Simulation summary

Crystal	Symmetry	System	Functional	Computed lowest direct band-gap energy E_dir [eV]	experimental value
Sb2Ge3O9	P63/m	-	HSE06@PBE	4.743	-
rock-salt cesium fluoride	Fm-3m	at 4 GPa	LDA	5.985	-
B₃N₂As	I-4m2	-0.8% biaxial strain in the (001) plane	HSE06	1.844	-
Ba2ZrTiO6	P4mm	+1% uniaxial strain along [100]	HSE03	3.814	-
zinc telluride (ZnTe)	-	-	GW (G0W0 from PBE)	2.269	band gap = 2.26 eV
Cd₃SSeTe	P3m1	-1.5% biaxial strain in the (0001) plane	PBEsol0	1.089	-
lead fluoride (PbF₂)	Fm-3m	at 20 GPa	PBE0@PBE	6.329	PbF2 (cubic, Fm-3m) at ambient pressure: band gap = 5.0 eV
MgZnSe2	R3m	-	PBEsol+D3(BJ)	1.567	-
RbCaSb	P4/nmm	-	HSE06	2.404	-
GaBPSb	P3m1	-	GW (G0W0 from PBEsol)	1.501	-
HfZrSe4	-	sheet, +1.5% uniaxial strain along a shortest lattice vector	HSE06	1.145	-
alpha-AlF3	R-3c	-	HSE06	10.21	band gap = 11.0 eV (approximate value)
TlYS₂	R-3m	on the lattice of KYS2	rVV10	2.121	-
HfSiC₂	R3m	+1.2% biaxial strain in the (0001) plane	HSE06	2.175	-
SiGeO₄	Cmmm	-	HSE06	4.975	-
InAlP₂	P-4m2	on the lattice of GaAlP2	HSE06@PBE	1.954	Al0.5In0.5P (alloy, F-43m): smallest direct gap = 2.61 eV (film, 6e+17 carriers per cm³, p-type cladding layer in laser structure, photoreflectance)